First-principles data

cubic Rb₂SnBr₆, conduction electrons by HSE06 + spin-orbit coupling => Seebeck coefficient S at T = 900 K and doping concentration 1e+18 cm⁻³ -498 μV/K, Seebeck coefficient S at T = 900 K and doping concentration 1e+19 cm⁻³ -303 μV/K, Seebeck coefficient S at T = 900 K and doping concentration 1e+20 cm⁻³ -130 μV/K
monoclinic Tl₃BS₃ (P2₁/m), Tl-on-S antisite defect, 2e site (0.33, 0.25, 0.57) by r²SCAN with HSE06 band edges (remark: further charges may be stable) => ZPL for capture of a valence-band hole (initial charge state +1) 0.89 eV, reorganisation energy λ for hole capture by a centre of charge +1 0.43 eV, average vibrational quantum for hole capture by a center of charge +1 49 meV, classical barrier for nonradiative hole capture in charge state +1 0.12 eV, PL peak position for radiative hole capture by the +1 charge state 0.46 eV, full width at half maximum of the emission band at 300 K for hole capture at charge +1 0.40 eV
BaCu4TiO(PO4)4 (P4212) by r2SCAN => energy above the convex hull 0.0 meV per atom, cohesive energy per atom 5.31 eV atom⁻¹, ρ 4.21 g/cm^3
TlMn3Br8 (R-3m) by r²SCAN+U+rVV10 => maximum ρλ over the transport axes 192 ×10⁻¹⁶ Ω m², current spin polarization 11 %
cubic CaNbOsGa (F4̄3m) by PBEsol => heat of formation -0.04 eV atom⁻¹
orthorhombic LaCd (Cmcm) by r2SCAN => lowest q = 0 optical phonon frequency ν_opt (minus sign if imaginary) 61.49 1/cm
tetragonal Be₅Te₃Se₂ (I4̄m2) by r²SCAN+rVV10 => mean atomic volume 20.2 Å³/atom
tetragonal La₄HfAs₅ (I4), Zn on the As site (next to 2 Hf and 4 La), 1 out of 15 by r2SCAN => energy of substitution 3.28 eV
orthorhombic Ca₃In₂As₄ (Pnnm), Gd on the Ca site, 2a position with (x, y, z) = (0, 0, 0) by HSE06 (remark: 4f levels left out) => ε(0/1+) − Ev 0.88 eV, Ec − ε(0/1+) 0.00 eV
orthorhombic LiTa₆O₁₅ (Pmc2₁) by r2SCAN => mean atomic volume 13.3 Å³/atom
tetragonal Ca₂Na₂SeTeF₂ (P4mm) by vdW-DF3-opt2 => heat of formation -2.30 eV atom⁻¹
orthorhombic CaSc₂S₄ (Pnma), Ca-on-Sc antisite defect, 4c position, (x, y, z) = (0.06, 0.25, 0.39), growth chemical potentials minimizing the defect's E_form by r²SCAN with HSE06 band edges (remark: further charges may be stable) => ΔHf (EF = E_VBM + Eg/2) 0.50 eV
monoclinic Ba₅ScO₆(001) surface (C2/m) by r2SCAN => WF 2.55 eV
CdP4 (P21/c), on the r2SCAN structure by r²SCANh => calculated Eg 1.07 eV; vs expt.: band gap = 0.91 eV
orthorhombic VZn₃Pt₅ (Imm2) by MACE-MPA-0 (machine-learned potential) => mean atomic volume 14.8 Å³/atom
VRuIrSi3 (Pmm2) by r2SCAN => mean atomic volume 15.3 Å³/atom
orthorhombic K₄P₂Se₆·4H₂O (Cmce) by r2SCAN => bulk/shear modulus ratio 2.51, longitudinal wave velocity 3.27 km/s, transverse elastic wave velocity vt 1.67 km/s, average acoustic velocity 1.87 km/s, Debye temperature (ΘD) 210 K, κL,min 0.52 W/mK
orthorhombic Y₂RhAgAl₄ (Amm2) by r2SCAN => 4d orbital population per Y atom (occupied states) 2.1, band center ε_4d − EF of occupied Y states -2.18 eV, 4d orbital population per Rh atom (occupied states) 8.5, band center ε_4d − EF of occupied Rh states -2.68 eV, 4d orbital population per Ag atom (occupied states) 9.6, band center ε_4d − EF of occupied Ag states -6.04 eV
orthorhombic NaCdSb(100) surface (Pnma), terminated by Na over Cd by r²SCAN+rVV10 => perpendicular relaxation of the outermost sodium atoms away from the slab's central plane -0.54 Å
monoclinic Sc₆C₂PSe₃ (C2/m) by r2SCAN => scandium 3d density of states at the Fermi energy per eV per scandium atom 0.35, carbon 2p density of states at the Fermi energy per eV per carbon atom 0.034, phosphorus 3p density of states at the Fermi energy per eV per phosphorus atom 0.046, selenium 4p density of states at the Fermi energy per eV per selenium atom 0.037
triclinic Li₄Cr₂Sn₃V₃O₁₆ (P1) by r²SCAN+U => calculated Eg 0.98 eV
Y₆MnSn₂, (101̄0)-oriented slab, ≈14-Å-thick layer with the outermost Sn substituted by Ge, indices in the ordered crystal's lattice basis by r2SCAN => magnetic moment 0.01 μB per atom
rhombohedral ZnPbF₆(101̄0) surface (R3̄), 7.6 Å thick by r2SCAN => average nearest-neighbor distance 1.975 Å, slab thickness between the outermost nuclei 8.661 Å, shortest interatomic distance 1.760 Å
monoclinic Na₂ThGeSe₄ (P2/m) by r²SCAN+rVV10 => energy above the convex hull 56 meV per atom, cohesive energy per atom 4.27 eV atom⁻¹, ρ 5.38 g/cm^3, heat of formation with spin-orbit effects included -1.330 eV atom⁻¹